First-principles data

HfZrTa6Ge4 (space group Amm2); optB86b-vdW (remark: doubtful: it includes the strain energy of another functional's geometry); E$_{form}$ -0.44 eV/atom
ZnBeSe$_2$ (space group #122); r²SCAN; bulk modulus (K) 72.2 GPa
Cu$_2$Au$_2$In (space group #12); r²SCAN; elastic modulus c$_{11}$ 126 GPa; elastic modulus c$_{12}$ 138 GPa; elastic modulus c$_{13}$ 113 GPa; elastic modulus c$_{22}$ 141 GPa; elastic modulus c$_{23}$ 119 GPa; elastic modulus c$_{33}$ 182 GPa
C$_{19}$H$_{13}$Cl$_2$NO$_2$S (space group #2); r2SCAN+rVV10 shifted to the HSE06 gap; optical absorption edge at 1 μm⁻¹ (direct transitions only) 3.94 eV; calculated energy difference ΔE (absorption onset minus band gap) 0.05 eV; optical absorption edge at 10 μm⁻¹ (direct transitions only) 4.76 eV; direct absorption coefficient at 589 nm 0.00 per μm; ideal solar cell efficiency for a 0.5 μm thick absorber with direct absorption only 0.0 %
zircon lutetium orthovanadate, biaxially strained by +1.6% in the (001) plane; LDA; calculated smallest direct gap 2.944 eV; vs observed: LuVO4 (I41/amd): optical gap 3.76 eV (at an unstated temperature, by optical absorption, on a single crystal)
La$_4$S$_2$TeSeH$_4$ (space group #12), biaxially strained by +1.5% in the (010) plane; r²SCAN; first-shell S bond distance (max.) 3.135 angstrom; out-of-plane strain normal to (010) -0.813 %
LaCu2As2 (space group P4/nmm); r²SCAN; C$_{abs}$/V of a small sphere in water (400–700 nm) 13 μm²/μm³; C$_{abs}$/V of a small sphere in water (700–1350 nm) 6.3 μm²/μm³
K2 La1 O4 Pr1 (space group #10); r²SCAN; electron DOS mass m$_{de}$ 1.0 m_e; effective conduction band density of states (300 K) 2.6e+19 cm⁻³; splitting between the lowest and second-lowest conduction bands 0.07 eV; hole effective mass m$_h$* 1.8 m_e; hole density-of-states effective mass 2.0 m_e; N$_v$ at 300 K 7.3e+19 cm⁻³
CaF2 (space group Fm-3m), interstitial H; r2SCAN with HSE06 band edges; (-1/+1) defect level above the top of the valence band 5.86 eV; (-1/+1) defect level below the bottom of the conduction band 3.59 eV
PdAgZn14 (space group P4/mmm); r²SCAN; bulk modulus B 101 GPa
Y$_3$CuSiS$_7$ (space group #173), Si vacancy defect; r2SCAN with HSE06 band edges (remark: further charges may be stable); ZPL for capture of a valence-band hole (initial charge state -4) 1.56 eV; reorganization energy for hole capture by the q = -4 defect 0.19 eV; mean phonon energy E$_{ph}$ for capture of a hole by the -4 charge state 20 meV; HR factor S, lower limit (h⁺ capture, charge state -4) 9.4; ΔE$_b$ (classical, nonradiative hole capture, q = -4) 2.53 eV; peak photon energy emitted if hole capture by the -4 charge state is radiative 1.37 eV
La$_2$FeRhTe$_6$ (space group #2); r2SCAN+rVV10; total density of states (TDOS) at E$_F$ 0.228 per eV per atom
Ba$_4$VN$_4$ (space group #2), electron carriers; r2SCAN+SOC (remark: The undoped crystal's own electrons and holes change the coefficient by 10 μV/K or more up to 10¹⁹ per cm³ at 300 K, up to 10²⁰ at 600 K and up to 10²¹ at 900 K, and the second set's often at heavier doping and lower temperature too. Those values hang on the gap, and on giving electrons and holes the same relaxation time. r2SCAN usually makes a gap too narrow. HSE06 gives these bands a gap of 0.36 eV); thermopower S with 1e+18 carriers/cm³ at 300 K -107 μV K⁻¹; thermopower S with 1e+19 carriers/cm³ at 300 K -289 μV K⁻¹; thermopower S with 1e+20 carriers/cm³ at 300 K -165 μV K⁻¹; thermopower S with 1e+21 carriers/cm³ at 300 K -56 μV K⁻¹
BaSrTiTe$_2$Se$_2$ (space group #4); GGA-PBEsol; Γ-point frequency of the computational cell's topmost phonon branch 362.9 cm^-1
SrCo$_2$Ge$_2$ (space group #139), lattice parameters set to SrRu$_2$Ge$_2$ values; PBEsol+SOC; total magnetic moment per atom 0.24 μB/atom
AgCu (space group #221); GGA-PBEsol; E$_{form}$ 0.12 eV/atom
SrCuTeF (space group #129), mobile holes (h⁺); r2SCAN+SOC; thermopower S with 1e+18 carriers/cm³ at 900 K 660 μV K⁻¹; thermopower S with 1e+19 carriers/cm³ at 900 K 463 μV K⁻¹; thermopower S with 1e+20 carriers/cm³ at 900 K 272 μV K⁻¹; thermopower S with 1e+21 carriers/cm³ at 900 K 120 μV K⁻¹
Mg$_2$NiO$_3$ (space group #12); r2SCAN+U shifted to the HSE06 gap; optical absorption edge at 1 μm⁻¹ (direct transitions only) 5.51 eV; calculated energy difference ΔE (absorption onset minus band gap) 0.15 eV; optical absorption edge at 10 μm⁻¹ (direct transitions only) 5.66 eV; direct absorption coefficient at 589 nm 0.00 per μm; ideal solar cell efficiency for a 0.5 μm thick absorber with direct absorption only 0.0 %
TiS$_2$ (0001) (P$\bar{3}$m1) grown on InGaSb$_2$ (112) (P$\bar{4}$m2) [zincblende (110)]; r2SCAN+rVV10 with HSE06 band edges; VBM of TiS$_2$ relative to InGaSb$_2$ -0.236 eV; CBM of TiS$_2$ relative to InGaSb$_2$ 0.266 eV
NbV$_2$Ir$_3$ (space group #123); r²SCAN; real part of the dielectric function at 633 nm 11; imaginary dielectric function ε$_2$(633 nm) 35
bromine (space group #64), under 2 GPa pressure; HSE06+D3; calculated smallest direct gap 2.863 eV; directional harmonic mean hole mass ⟨1/m$_h$*⟩⁻¹ 0.535 m_e
plutonium diantimonide(110) slab (space group #64), 8.6 Å thick film; GGA-PBEsol; calculated energy band gap 0.00 eV
CuGaC$_4$N$_4$ (space group #215), +1.5% [111] uniaxial strain, lateral dimensions fixed; r²SCAN; frequency of the lowest Γ-point optical mode (negative values denote imaginary frequencies) 72.07 cm^-1; ⟨ε$_∞$⟩ 2.759; directionally averaged long-wavelength refractive index 1.661; optical anisotropy Δn (n$_e$ − n$_o$) 0.010
Cu$_4$AgSb (space group #216); r²SCAN; Drude plasma frequency 4.40 eV; RMS Fermi velocity 8.89 ×10⁵ m/s; interconnect figure of merit ρλ 23.1 ×10⁻¹⁶ Ω m²
VRh4Zn2In (space group P4/mmm); r²SCAN; density of states at the Fermi level 0.32 per eV per atom
Zr$_2$BTe (space group #194), neutral Zr vacancy defect, supercell of 32 atoms; HSE12s; density of states within about 0.4 eV of the Fermi energy 0.394 states/eV per atom
Sc$_2$MgRh$_4$In (space group #166); r²SCAN; n(Sc 3d) per atom summed over filled states 1.8; occupied Sc 3d band center relative to the Fermi level -2.39 eV; n(Rh 4d) per atom summed over filled states 8.5; occupied Rh 4d band center relative to the Fermi level -2.24 eV; n(In 5s) per atom summed over filled states 1.2; occupied In 5s band center relative to the Fermi level -6.29 eV
CoSnF$_4$ (space group #2); r2SCAN+U; magnitude of m$_s$(Co) with SOC 2.64 Bohr magnetons
ScAs$_3$Se$_6$ (space group #160), lattice parameters set to ScSb$_3$Se$_6$ values; HSE06+D3(BJ); calculated smallest direct gap 1.100 eV
ZnWO4 (space group P21/c), electrons; HSE06+SOC; (S²σ/τ)_max at T = 300 K 9.4 ×10¹⁰ W/(m K² s); (S²σ/τ)_max at T = 600 K 21 ×10¹⁰ W/(m K² s); (S²σ/τ)_max at T = 900 K 32 ×10¹⁰ W/(m K² s)
glassy Y$_{0.71}$Si$_{0.29}$O$_{1.645}$; r2SCAN+rVV10 (remark: a learned potential made the glass); c$_v$ (harmonic, 100 K) 0.206 kJ/(kg K); c$_v$ (harmonic, 150 K) 0.312 kJ/(kg K); c$_v$ (harmonic, 200 K) 0.392 kJ/(kg K); c$_v$ (harmonic, 250 K) 0.451 kJ/(kg K); c$_v$ (harmonic, 300 K) 0.496 kJ/(kg K); c$_v$ (harmonic, 400 K) 0.555 kJ/(kg K)
AgCm$_3$SnS$_7$ (space group #173); r²SCAN; n(Ag 4d) per atom summed over filled states 9.8; VBM-referenced center of mass of the occupied Ag 4d partial DOS -3.69 eV; per-atom curium 6d orbital population (occupied states) 1.8; per-atom curium 5f orbital population (occupied states) 7.1; occupied Cm 5f band center relative to the VBM -2.68 eV; n(Sn 5s) per atom summed over filled states 1.2